First-principles data

- CaZn(CO3)2 (P-4n2): an estimate of Ce³⁺'s light (PBEsol ΔSCF and a learned potential's force constants) estimated Ce³⁺ Stokes shift 0.18 eV, estimated FWHM of each of the two Ce³⁺ emission bands at 300 K 186 meV
- Ca3PbSe4 (R-3m): an estimate of Ce³⁺'s light (r2SCAN+U ΔSCF and a learned potential's force constants) estimated Ce³⁺ Stokes shift 0.12 eV, estimated FWHM of each of the two Ce³⁺ emission bands at 300 K 136 meV